DFT results

Formula  Space group  Case  experiment  Functional  Remark  Result
MnNi6Rh2  C2/m  -  -  r2SCAN with spin–orbit coupling  -  magnetic polarization J (spin only) 1.06 T
Na2Cu4S3  No. 12  -  -  HSE06 with spin–orbit coupling  -  thermoelectric power of the undoped crystal at 600 K 44 μV/K; thermoelectric power of the undoped crystal at 900 K 79 μV/K
WGe  No. 198  uniaxial strain ∥ [111]: -4.5%  -  HSEsol  -  lowest zone-center optical phonon frequency (negative if imaginary) 65.46 cm⁻¹
Pnma NdBO3 (101) on top of Pca2_1 ZrO2 (100)  -  -  -  r2SCAN+rVV10 with HSE06 band edges  4f levels left out  ΔE_v (NdBO3 relative to ZrO2) 0.60 eV; ΔE_c (NdBO3 relative to ZrO2) 1.53 eV
CoRh2  No. 8  -  -  r2SCAN with spin–orbit coupling  -  MAE per unit volume 0.32 MJ/m³; magneto-crystalline anisotropy energy E_MCA 0.077 meV per magnetic atom; magnetocrystalline anisotropy field μ₀H_A 0.81 T; magnetic hardness parameter κ 0.64; upper bound on (BH)_max 193 kJ/m³; magnetic polarization J (spin only) 0.98 T
HoCo3B2  P6/mmm  +3% uniaxial strain along [11-20], other dimensions held  unstrained HoCo3B2 (P6/mmm): saturation moment per atom 1.627 μB (magnetization at 4.2 K up to 7 T)  DFT-HSE06  -  net spin moment 0.86 μB per atom
FeSn2F6  No. 14  -  -  r2SCAN+U shifted to the HSE06 gap  -  refractive index for 589 nm light polarised parallel to the b-axis 1.66; refractive index at 589 nm at 23° to the c axis 1.67; index of refraction at 589 nm along a principal axis tilted 11° from a 1.68
ZrP2Se6  No. 146  p-type conduction  -  r2SCAN with spin–orbit coupling  -  highest power factor normalised by the relaxation time at 300 K 14 ×10¹⁰ W/(m K² s); highest power factor normalised by the relaxation time at 600 K 21 ×10¹⁰ W/(m K² s); highest power factor normalised by the relaxation time at 900 K 23 ×10¹⁰ W/(m K² s)
Cu6MnTaS8  No. 216  -  -  DFT-r2SCAN  -  B_0 43 GPa
Y0.733Ba0.267Si  No. 63  chemically disordered alloy  -  DFT-r2SCAN  -  enthalpy of mixing 130.8 meV/atom; interaction parameter of mixing Ω_mix 1.338 eV per shared site; calculated density 4.49 g/cc; (V − V_Vegard)/V_Vegard -0.6 %
SmCoC2  No. 9  -  -  DFT-r2SCAN  -  Fermi-level density of states 0.16 per eV per atom
Ba3Zn2Bi4  No. 12  -  -  r2SCAN+rVV10  -  orbital-resolved DOS at E_F for Ba 5d (eV⁻¹ per Ba atom) 0.30; orbital-resolved DOS at E_F for Zn 3d (eV⁻¹ per Zn atom) 0.008; orbital-resolved DOS at E_F for Bi 6s (eV⁻¹ per Bi atom) 0.034; orbital-resolved DOS at E_F for Bi 6p (eV⁻¹ per Bi atom) 0.60
ScNbGa  P4/nmm  -  -  DFT-r2SCAN  -  average volume of scandium atoms by Bader partitioning 12.4 Å^3; average volume of niobium atoms by Bader partitioning 18.7 Å^3; average volume of gallium atoms by Bader partitioning 27.0 Å^3
Tl2POF5  No. 107  -  -  DFT-HSE06  -  calculated smallest direct gap 4.61 eV; calculated SOC-corrected band gap 4.40 eV; calculated SOC-corrected minimum direct gap 4.40 eV
CsNaB2Cl8  No. 147  -  -  r2SCAN+rVV10  -  m_e* (∥ ab) 1.6 m_e; electron mass parallel to the c-axis 1.5 m_e
WCrNiIr  Pmmm  -  -  DFT-r2SCAN  -  V_zz(Ni) -1.40 ×10²¹ V/m²; Ni quadrupolar asymmetry parameter η_Q 0.67; absolute value of the nuclear quadrupole coupling constant of nickel 5.47 MHz; highest Ni NQR frequency 2.93 MHz
F-43m GaP(110) on Fdd2 Au2O3(010), fit 3  -  -  -  r2SCAN+rVV10 with HSE06 band edges  -  ΔE_v (GaP relative to Au2O3) 0.674 eV; ΔE_c (GaP relative to Au2O3) 0.386 eV
CoAl4  I4/mmm  +1.12% shear strain between [110] and [001]  -  DFT-HSE06  -  calculated bandgap 0.00 eV
TaCoSi  No. 166  -  -  DFT-r2SCAN  -  Hill shear modulus 100.1 GPa; modulus of elasticity (Hill average) 256.7 GPa; elastic constant C11 320.6 GPa; elastic constant C12 125.3 GPa; elastic constant C13 132.4 GPa
wurtzite GaN  No. 186  Al–In defect pair (Al_{Ga}–In_{Ga})  -  DFT-HSE06  shallow levels aren't counted  only stable charge state 0 e
KZn2(BO3)Br2  R32  -  optical gap 6.01 eV (UV absorption edge)  DFT-r2SCAN  -  calculated bandgap 4.30 eV
Fe2AlSi2  P-3m1  -  -  DFT-HSE06  -  calculated bandgap 0.00 eV
LiSnF5  No. 15  -  -  DFT-r2SCAN  -  V_zz(Li) -0.085 ×10²¹ V/m²; Li quadrupolar asymmetry parameter η_Q 0.11; absolute value of the nuclear quadrupole coupling constant of lithium 0.082 MHz; highest Li NQR frequency 0.041 MHz; V_zz(Sn) 17.9 ×10²¹ V/m²; Sn quadrupolar asymmetry parameter η_Q 0.05
Li2In2SiS6  No. 9  -  -  DFT-r2SCAN  -  stiffness matrix element C11 60.6 GPa; stiffness matrix element C12 22.2 GPa; stiffness matrix element C13 16.9 GPa; stiffness matrix element C22 42.9 GPa; stiffness matrix element C23 15.1 GPa; stiffness matrix element C33 65.3 GPa